## Rb6Ta4S25 (rubidium tantalum sulfide) [C2/c]
r2SCAN with spin–orbit coupling results
valence spin splitting: 0.00 meV
valence spin splitting coefficient α: 0.00 eV Å
conduction spin splitting: 0.00 meV
conduction spin splitting coefficient α: 0.00 eV Å

## Nd4N2Te3 [Pnma]
r2SCAN+rVV10 results
rms displacement at 298 K (Nd, a): 0.091 Å
rms displacement at 298 K (Nd, b): 0.092 Å
rms displacement at 298 K (Nd, c): 0.091 Å
rms displacement at 298 K (N, a): 0.097 Å
rms displacement at 298 K (N, b): 0.085 Å
rms displacement at 298 K (N, c): 0.096 Å

## In2Sn3S7 (indium tin sulfide) [P21/m]
r2SCAN with spin–orbit coupling results
remark: The undoped crystal's own electrons and holes change the coefficient by 10 μV/K or more up to 10¹⁸ per cm³ at 600 K and up to 10¹⁹ at 900 K, and the second set's often at heavier doping and lower temperature too. Those values hang on the gap, and on giving electrons and holes the same relaxation time. r2SCAN usually makes a gap too narrow. HSE06 gives these bands a gap of 1.02 eV
undoped Seebeck coefficient (best conducting, 600 K): -54 μV/K
undoped Seebeck coefficient (third, 600 K): -342 μV/K
undoped Seebeck coefficient (third, 900 K): -253 μV/K

## Ta3Ni2Si [Fd-3m]
r²SCAN results
phonon energy below which half of the resistivity at 77 K lies: 12 meV

## La-Pt-Au compound La2PtAu [P4/mmm]
GGA-PBEsol results
volume: 25 Å³ per atom

## P [Im-3m]
r2SCAN+D4 results
volume: 14 Å³ per atom
lab value: P (Cmce): volume = 19.03 Å³/atom (293 K, diffraction)

## Pnma CaSc2O4(001) on I4/mmm Ca4As2O(001), fit 2
r2SCAN+rVV10 results
work of separation: 1.13 J/m²
shortest distance across: 2.20 Å
interface dipole: -0.551 eV

## Li5OsO5 (lithium osmium oxide) [C2/m]
r²SCAN results
formation energy: -1.9 eV per atom

## Zr4RhGe (zirconium rhodium germanide) [I422]
GGA-PBEsol results
remark: without LO-TO splitting
highest zone-center phonon frequency: 246 cm⁻¹

## Rb3TcO4 (rubidium technetium oxide) [I-42m], under uniaxial strain of +1% in the [100] direction
RS-DDH results
calculated smallest direct gap: 3.741 eV

## ZnEuGeS4 [Fddd]
r2SCAN+U results
mean field temperature: 5.0 K
magnon bandwidth: 0.55 meV
spin wave stiffness: 2.9 meV Å²
exchange stiffness: 0.02 pJ/m

## HoFeO3 [Pnma]
r2SCAN+U results
bulk over shear modulus: 2.14
longitudinal sound speed: 6.34 km/s
transverse sound speed: 3.40 km/s
mean sound speed: 3.80 km/s
Debye temperature: 506 K
minimum lattice thermal conductivity: 1.5 W/(m K)